Calculated properties

Calculations on valence-band holes in LiP (P21/c) with HSE06 + spin-orbit coupling yield a thermopower at 600 K for a doping level of 1e+18 cm⁻³ of 630 μV K⁻¹, a thermopower at 600 K for a doping level of 1e+19 cm⁻³ of 432 μV K⁻¹, a thermopower at 600 K for a doping level of 1e+20 cm⁻³ of 241 μV K⁻¹ and a thermopower at 600 K for a doping level of 1e+21 cm⁻³ of 89 μV K⁻¹. Calculations on BaSb2Xe5F22 (Fmmm) with r²SCAN yield a magnitude of CQ(Sb) of 54.3 MHz and a highest Sb NQR frequency of 16.3 MHz. Calculations on the (001) surface of SrCaN2 (C2/m) (ending in Ca over N, from the bulk band edges) with HSE yield a surface electron affinity (EA) of 1.08 eV. Calculations on InSiAs (Imm2) with r²SCAN+rVV10 yield an incompressibility of 68 GPa. Experimentally, WSSe (alloy, P63/mmc) has an optical gap of 1.77 eV (1 layer, micro-photoluminescence peak). Calculations on WSSe (Pm) (+0.75% [001] uniaxial strain) with LDA yield a theoretical Eg (direct) of 1.312 eV. With r²SCAN, we obtain for CoPtGe4 (R-3m) a volume per atom of 16.3 A^3/atom. With r²SCAN, we obtain for Ti2CrCoPt2Al2 (P-4m2) a local magnetic moment on Ti of 0.17 Bohr magnetons, a local magnetic moment on Cr of -0.97 Bohr magnetons and a local magnetic moment on Co of 1.59 Bohr magnetons. Calculations on a neutral missing Pr atom in PrSbTe (P4/nmm) (under praseodymium-rich conditions) with r²SCAN+rVV10 yield a defect formation enthalpy ΔHf of 6.51 eV. Calculations on AgCd2AlS4 (I-42m) with r²SCAN yield a root-mean-square displacement of Ag along one axis at 0 K of 0.055 Å, a root-mean-square displacement of Cd along one axis at 0 K of 0.047 Å, a root-mean-square displacement of Al along one axis at 0 K of 0.052 Å and a root-mean-square displacement of S along one axis at 0 K of 0.053 Å. Calculations on CrV3S6 (P6322) with r²SCAN + spin-orbit coupling yield a spin magnetization μ₀M of 0.21 T. With r²SCAN with HSE06 band edges, we obtain for Ca substituting for Nd in Nd(SO4)(OH) (P21/c) (remark: further charges may be stable) a N_unpaired (excluding 4f, q = 0) of 1 and a N_unpaired (excluding 4f, q = -1) of 0.00. Calculations on Tl3PaSn2S6 (C2/m) with r²SCAN+rVV10 yield a principal EFG component Vzz at the Pa site of 13.2 ×10²¹ V/m², an asymmetry parameter η of the Pa EFG tensor of 0.40, a principal EFG component Vzz at the Sn site of -0.50 ×10²¹ V/m² and an asymmetry parameter η of the Sn EFG tensor of 0.60.